Computed values

With r2SCAN+rVV10, we obtain for a random mixed crystal of GeS0.104Se0.896 (No. 62) a heat of mixing of 1.7 meV per atom, an interaction parameter Ω of 0.036 eV per shared site, a ρ_calc of 5.20 g/cm3 and a relative volume of mixing ΔV_mix/V_Vegard of 0.3 %.
With r2SCAN+rVV10, we obtain for GeSiSe3 (No. 162) an interband contribution to ε2 at 3 eV of 6.6 and an interband contribution to ε2 at 5 eV of 12.
With HSE06 with spin–orbit coupling, we obtain for mobile holes (h⁺) in SnYF7 (No. 14) (remark: The holes are so heavy that they may hop rather than move in bands, which the calculation assumes) a Seebeck coefficient at 900 K and a carrier concentration of 1e+18 cm⁻³ of 867 μV/K, a Seebeck coefficient at 900 K and a carrier concentration of 1e+19 cm⁻³ of 669 μV/K, a Seebeck coefficient at 900 K and a carrier concentration of 1e+20 cm⁻³ of 470 μV/K and a Seebeck coefficient at 900 K and a carrier concentration of 1e+21 cm⁻³ of 274 μV/K.
Calculations on Y6SbO12 (No. 148) with PBEsol yield a density of electronic states g(E) within roughly 0.4 eV on either side of the Fermi level of 0.549 states/eV per atom, a VRH shear modulus G of 65.06 GPa, an isotropic Young's modulus in the Voigt–Reuss–Hill (VRH) scheme of 171.5 GPa, an elastic tensor component C11 of 250.6 GPa, an elastic tensor component C12 of 126.2 GPa and an elastic tensor component C13 of 97.02 GPa.
Calculations on HfVSe2S2 (P-3m1) (2 + 2 superlattice) with LDA yield a net spin moment of 0.18 μB per atom.
Calculations on Bi3Te2S2 (C2/m) with PBEsol yield a length of lattice vector a of 15.44 Å, a lattice parameter b of 4.384 Å, a unit-cell parameter c of 7.049 Å, a ρ_calc of 6.939 g/cm3, an average nearest-neighbor distance of 2.878 Å and a cell angle beta (conventional cell) of 108.4 deg.
Calculations on Ge2MnReO6 (No. 225) with PBEsol (remark: doubtful) yield a ρ_calc of 7.165 g/cm3, an average nearest-neighbor distance of 2.057 Å, a length of lattice vector a of 7.647 Å and a Ge-site bond length averaged over the 12 nearest neighbours of 2.704 Å.
Calculations on Zn2GaBiO6 (R3) with TPSSh yield a cell volume per atom of 11.1 Å³/atom.
Calculations on Ti2AlN (P63/mmc) with vdW-DF3-opt2 yield an elastic tensor component C33 of 293 GPa, an elastic tensor component C44 of 130 GPa and an elastic tensor component C66 of 124 GPa.
Calculations on ordered Ba0.5Ca0.5I2 (No. 13) with derived from HSE06, and from the study of self-trapping (r2SCAN+rVV10, with the carrier's self-interaction removed), with any spin-orbit correction yield a theoretical Eg (incl. any SOC shift) − STH level depth of 2.94 eV.
Calculations on RhPdGeO6 (No. 102) with r2SCAN yield an ab-plane effective electron mass of 5.1 mₑ and an electron mass parallel to the c-axis of 9.3 mₑ.
With r2SCAN+rVV10, we obtain for Ag (111)/MoSe2 monolayer an unrelaxed work of separation W_sep of 0.711 J/m2, a monolayer–substrate separation of 2.76 Å, a WF of the contact of 4.52 eV and a ΔE_vac on adding the sheet of -0.274 eV.
Calculations on a Nd antisite on the Ba site (Nd(Ba)) in GaNdBaO4 (No. 19) with r2SCAN with HSE06 band edges (remark: further charges may be stable; 4f levels left out) yield a charge-state transition level (1+/1-) referenced to the VBM of 4.38 eV and a charge-state transition level (1+/1-) under the CBM of 1.10 eV.
Calculations on an O-site vacancy (V(O)) in palladium iodate (No. 61) (site 8c at 0.18 -0.01 0.45) with r2SCAN+rVV10 with HSE06 band edges yield an unpaired electron number in the q = 0 state of 0.00 and an unpaired electron number in the q = -1 state of 1.
With r2SCAN, we obtain for CuCo3Zr2 (No. 194) a ρ_calc of 8.19 g/cm3.
Calculations on Ni2FeAl (Fm-3m) with r2SCAN yield a reflectance at 450 nm of 60 %, a reflectance at 550 nm of 52 %, a reflectance at 633 nm of 50 % and a reflectance at 650 nm of 49 %.
Calculations on AuCrS2 (R-3m) with r2SCAN shifted to the HSE06 gap yield a theoretical absorption onset energy minus bandgap of 0.80 eV, a direct-transition absorption onset at α = 10 × 10⁴ cm⁻¹ of 2.79 eV, a direct absorption coefficient at 589 nm of 0.00 per μm and an ideal solar cell efficiency η (thickness L = 0.5 μm, direct absorption) of 6.3 %.
With HSE06, we obtain for NpCdO4 (No. 65) a theoretical minimum direct band gap of 3.31 eV.
With HSE06, we obtain for tetragonal silver indium selenide (+0.8% uniaxial strain along [001]) a cell volume per atom of 28.3 Å³/atom. In the lab, unstrained AgInSe2 (I-42d) shows a volume of 27.27 Å³/atom (diffraction).
Calculations on ZnPtIrSc (No. 47) with r2SCAN yield a mean Bader atomic volume of scandium of 9.1 Å^3, a mean Bader atomic volume of iridium of 20.2 Å^3, a mean Bader atomic volume of platinum of 20.2 Å^3 and a mean Bader atomic volume of zinc of 11.3 Å^3.
Calculations on SnPt6V (No. 123) with r2SCAN with spin–orbit coupling yield a μ_orb of V (spins ∥ c) of 0.045 μ_B and an orbital contribution to the V magnetic moment with spins oriented along the a axis of 0.055 μ_B.
With r2SCAN+rVV10, we obtain for UBaCs2Se4 (No. 10) a mh* along b of 0.81 mₑ and a hole mass 3° off the bc-plane normal of 15 mₑ.
With HSE06, we obtain for Ni6SiGa (P4/mmm) a net spin moment of 0.37 μB per atom.
Calculations on MgTa2Ru3 (P4/mmm) with r2SCAN yield a modulus of elasticity in shear of 113 GPa, a Young's modulus of 283 GPa, a Poisson ratio of 0.25, a ρ_calc of 12.2 g/cm3, a bulk modulus (K) of 189 GPa and a universal anisotropy index A^U of 0.13.
With r2SCAN+rVV10, we obtain for amorphous Al53Y47 oxide (remark: a learned potential made the glass) a volumetric mass density of 4.204 g/cm3, a Young's modulus of 126.095 GPa, an average cation coordination number of 5.354, an average bond length d_avg of 2.086 Å and an E_form of -3.533 eV per atom.
With r2SCAN+rVV10 shifted to the HSE06 gap, we obtain for C11H15N3O5 (No. 2) a direct-transition absorption onset at α = 1 × 10⁴ cm⁻¹ of 4.38 eV, a theoretical absorption onset energy minus bandgap of 0.03 eV, a direct-transition absorption onset at α = 10 × 10⁴ cm⁻¹ of 4.85 eV, a direct absorption coefficient at 589 nm of 0.00 per μm and an ideal solar cell efficiency η (thickness L = 0.5 μm, direct absorption) of 0.0 %.
Calculations on SnAg2BaTeSe3 (No. 1) with r2SCAN+rVV10 yield a bulk modulus B of 32 GPa.
Calculations on AlZnCuIr (No. 119) with RPA@r2SCAN yield a heat of formation of -0.40 eV per atom.
Calculations on Rh4GaGe3 (R3) with r2SCAN yield a real part of the dielectric constant at a wavelength of 633 nm of 19 and an imaginary part of the dielectric constant at a wavelength of 633 nm of 19.
Calculations on Mo2NiPbO8 (No. 164) with r2SCAN+U shifted to the HSE06 gap yield an ordinary index no at 589 nm (E ⊥ c) of 2.14 and a refractive index along the c axis at 589 nm of 2.11.
With r2SCAN+rVV10, we obtain for Sn3Ag2Br8 (No. 12) a convex hull distance ΔE_hull of 51 meV per atom, a cohesion energy of 2.86 eV per atom, a ρ_calc of 4.86 g/cm3 and an E_form (SOC) of -0.649 eV per atom.
Calculations on Sn5S6 (No. 12) with r2SCAN+rVV10 yield a ρ_calc of 4.87 g/cm3, a formation energy ΔEcp relative to the most competing phases of 91 meV per atom, a cohesion energy of 3.66 eV per atom and a DOS at the Fermi level of 0.31 per eV per atom.